{"formula": "PdCu2Sn2", "sg": "P-6m2", "xc": "MS2", "remark": "doubtful: it includes the strain energy of another functional's geometry", "formation energy per atom [eV per atom]": -0.17}
{"formula": "barium plutonium oxide (BaPuO2)", "sg": "R-3m, rhombohedral", "xc": "r2SCAN+U", "interband imaginary permittivity ε″ at 3 eV": 2.3, "interband imaginary permittivity ε″ at 5 eV": 1.8}
{"formula": "Ti-Ni-Al compound TiNi3Al2", "sg": "P-3m1, trigonal", "xc": "DFT-r2SCAN", "Ti 3d partial density of states at the Fermi level per eV per Ti atom": 0.94, "Ni 3d partial density of states at the Fermi level per eV per Ni atom": 0.52, "Al 3p partial density of states at the Fermi level per eV per Al atom": 0.25}
{"formula": "V-Fe-Ir compound VFe3Ir12", "sg": "P4/mmm, tetragonal", "xc": "DFT-r2SCAN", "highest spin moment in any atom-centred sphere [Bohr magnetons]": 3.26}
{"formula": "scandium magnesium oxide (Sc3MgO)", "sg": "Pm-3m, cubic", "xc": "DFT-r2SCAN", "electron-phonon interaction constant lambda": 0.206, "300 K electron mean free path [nm]": 8.085}
{"formula": "Co-Ni-Ga compound CoNi6Ga", "sg": "P4/mmm, tetragonal", "xc": "DFT-r2SCAN", "d(log moment)/d(log volume)": 0.61, "bulk modulus B [GPa]": 209}
{"formula": "niobium vanadium carbide (NbVC2)", "sg": "Pmmm, orthorhombic", "case": "(3+3) SL", "xc": "rMS-RPBEl", "density of states within about 0.4 eV of the Fermi energy [states/eV per atom]": 0.485}
{"formula": "La-Zr-Ta compound La3Zr5Ta2", "sg": "P2_1/m, monoclinic", "xc": "DFT-r2SCAN", "atomic volume [A^3/atom]": 26.6}
{"formula": "Ba-Mg-Ir-Ga compound Ba2MgIr2Ga", "sg": "Ibam, orthorhombic", "xc": "DFT-r2SCAN", "Ba 5d partial density of states at the Fermi level per eV per Ba atom": 0.32, "Ir 5d partial density of states at the Fermi level per eV per Ir atom": 0.29, "Ga 4s partial density of states at the Fermi level per eV per Ga atom": 0.055, "Ga 4p partial density of states at the Fermi level per eV per Ga atom": 0.19}
{"formula": "strontium tin sulfide (SrSnS2)", "sg": "Pmn2_1, orthorhombic", "xc": "r2SCAN+rVV10", "stiffness coefficient c11 [GPa]": 94.2, "stiffness coefficient c12 [GPa]": 16.4, "stiffness coefficient c13 [GPa]": 45.0, "stiffness coefficient c22 [GPa]": 116, "stiffness coefficient c23 [GPa]": 15.0, "stiffness coefficient c33 [GPa]": 73.9}
{"formula": "barium iridium oxide (BaIrO5)", "sg": "P-1, triclinic", "xc": "r2SCAN+rVV10", "ρ [g cm⁻³]": 7.20, "ΔE vs. competing phases [meV/atom]": 125, "E_coh [eV per atom]": 4.78}
{"formula": "Fm-3m HoAs(100) on Cm AlGa3N4(010) [wurtzite (11-20)]", "xc": "r2SCAN+rVV10", "remark": "this method failed a lab check: work of separation", "work of separation (WoS) [J m-2]": 0.88}
{"formula": "potassium palladium hydride (K3PdH5)", "sg": "P4/mbm, tetragonal", "case": "p-type conduction", "xc": "HSE06 + spin-orbit coupling", "thermopower S with 1e+18 carriers/cm³ at 300 K [μV K⁻¹]": 557, "thermopower S with 1e+19 carriers/cm³ at 300 K [μV K⁻¹]": 361, "thermopower S with 1e+20 carriers/cm³ at 300 K [μV K⁻¹]": 179, "thermopower S with 1e+21 carriers/cm³ at 300 K [μV K⁻¹]": 71}
{"formula": "Pb(IO3)2", "sg": "P21/c", "xc": "DFT-r2SCAN", "energy above the ground-state hull [meV/atom]": 0.0, "E_coh [eV per atom]": 3.09, "ρ [g cm⁻³]": 6.29, "DFT+SOC formation energy [eV per atom]": -0.545, "experimental value": "Pb(IO3)2 (orthorhombic, Pbcn): density = 6.5 g/cm³ (298 K); Pb(IO3)2 (phase not stated): formation enthalpy = -505 kJ/mol (298.15 K)"}
{"formula": "La-Fe-In compound La2FeIn8", "sg": "P4/mmm, tetragonal", "xc": "DFT-r2SCAN", "stiffness coefficient c11 [GPa]": 102, "stiffness coefficient c12 [GPa]": 29.8, "stiffness coefficient c13 [GPa]": 37.9, "stiffness coefficient c33 [GPa]": 106, "stiffness coefficient c44 [GPa]": 31.2, "stiffness coefficient c66 [GPa]": 36.4}
{"formula": "amorphous La56Sr19Zr17Ti8 oxide", "xc": "r2SCAN+rVV10", "remark": "a learned potential made the glass; this method failed its lab check; its conductivities tend to be low", "Allen-Feldman thermal conductivity at 300 K [W m-1 K-1]": 0.746, "α(300 K) [mm²/s]": 0.348}
{"formula": "Sc2Co3Sn", "sg": "P63/mmc", "xc": "DFT-r2SCAN", "CIELAB lightness": 79, "CIELAB a*": 3, "colour coordinate b*": 1, "C* value in CIELAB color space": 3}
{"formula": "Ba2BiAlS5", "sg": "Pnma", "case": "(100) surface, ending in S over Bi", "xc": "r2SCAN+rVV10", "E − E_VBM of occupied surface states [eV]": 0.33, "isotropic surface stress f (tensile positive) [N/m]": 0.3}
{"formula": "GdH2NO5", "sg": "P2_1, monoclinic", "xc": "optB88-vdW", "atomic volume [A^3/atom]": 10.1, "experimental value": "volume = 10.11 Å³/atom (296 K, diffraction)"}
{"formula": "aluminum monoxycarbide", "sg": "I-42d, tetragonal", "case": "+2% [100] uniaxial strain", "xc": "DFT-PBEsol", "softest optical mode frequency at q = 0 (negative if unstable) [cm⁻¹]": 261.1, "κl,avg (300 K) [W m-1 K-1]": 39.85, "lattice thermal conductivity κ⊥ (normal to c) at 300 K [W m-1 K-1]": 37.97, "average κL at 300 K (isotopically pure) [W m-1 K-1]": 39.91}
{"formula": "wurtzite-derived cadmium germanium nitride", "case": "C_{N} defect, lattice site 4a (0.11 0.16 0.42), host decomposition products as atomic reservoirs", "xc": "r2SCAN with HSE06 band edges", "charge-state +3 formation energy (EF at the VB maximum) [eV]": 1.31, "charge-state +2 formation energy (EF at the VB maximum) [eV]": 2.28, "charge-state 0 formation energy (EF at the VB maximum) [eV]": 3.06, "charge-state -1 formation energy (EF at the VB maximum) [eV]": 4.54}
{"formula": "half-Heusler GeHfPt", "sg": "F-43m, cubic", "xc": "DFT-HSE06", "elastic stiffness constant C44 [GPa]": 90.73, "Poisson's ratio (Voigt–Reuss–Hill average)": 0.309, "speed of sound (longitudinal, polycrystalline) [km/s]": 4.519, "transverse elastic wave velocity in the polycrystal [km/s]": 2.376, "elastic-constant Debye temperature TD [K]": 295.3}
{"formula": "nickel aluminum selenide (Ni5AlSe2)", "sg": "I4/mmm, tetragonal", "case": "+2.25% (001) biaxial strain, out-of-plane dimension fixed", "xc": "PBEsol+DMFT", "maximum long-time d-shell magnetic moment in the paramagnetic phase [Bohr magnetons]": 0.091, "largest instantaneous d-shell moment m_inst [Bohr magnetons]": 1.020, "effective mass enhancement": 1.430}
{"formula": "potassium beryllium tin chloride (KBeSnCl5)", "sg": "C2/c, monoclinic", "xc": "r2SCAN+rVV10", "average Bader volume per K atom [Å^3]": 22.5, "average Bader volume per Be atom [Å^3]": 1.9, "average Bader volume per Sn atom [Å^3]": 22.4, "average Bader volume per Cl atom [Å^3]": 34.1}
{"formula": "Li2O", "sg": "Pnma", "case": "self-trapped hole", "xc": "DFT-r2SCAN", "polaron binding energy [eV]": 0.61, "energy level above the valence band maximum [eV]": 1.99, "structural distortion energy ΔE_dist [eV]": 1.38}
{"formula": "YMgRh4Sb2", "sg": "R-3m", "xc": "DFT-r2SCAN", "CIELAB lightness": 76, "CIELAB a*": 0.00, "colour coordinate b*": 5, "C* value in CIELAB color space": 5}
{"formula": "magnesium zinc beryllium telluride (MgZn2Be2Te5)", "sg": "I-4m2, tetragonal", "xc": "DFT-r2SCAN", "bulk modulus B [GPa]": 50}
{"formula": "SmRh(111) [Pm-3m]/B(10-11) [R-3m] stack", "xc": "r2SCAN+rVV10", "remark": "this method failed a lab check: work of separation", "work of separation (WoS) [J m-2]": 4.14}
{"formula": "silver gold oxide (AgAuO2)", "sg": "P2_1/c, monoclinic", "case": "Ag_{Au} defect, in equilibrium with the host's decomposition products", "xc": "r2SCAN with HSE06 band edges", "remark": "further charges may be stable", "charge-state 0 formation energy (EF at the VB maximum) [eV]": 0.17, "charge-state -1 formation energy (EF at the VB maximum) [eV]": 1.61, "charge-state -2 formation energy (EF at the VB maximum) [eV]": 4.09}
{"formula": "Y-Sc-Ga compound YScGa", "sg": "Pnma, orthorhombic", "case": "(100) face, 7.6-Å-thick slab", "xc": "r2SCAN+SOC", "remark": "doubtful: the gap is so narrow that the bands may be crossed or inverted", "calculated lowest direct bandgap [eV]": 0.067}
{"formula": "hafnium titanium selenide (HfTi2Se6)", "sg": "P-31m, trigonal", "xc": "r2SCAN+rVV10", "calculated Eg [eV]": 0.00}
{"formula": "La-Rh-In compound La2RhIn8", "sg": "P4/mmm, tetragonal", "case": "neutral V_{La} defect, La-rich chemical potentials", "xc": "DFT-r2SCAN", "formation energy before relaxation [eV]": 3.56, "change in total magnetization [Bohr magnetons]": 0.0}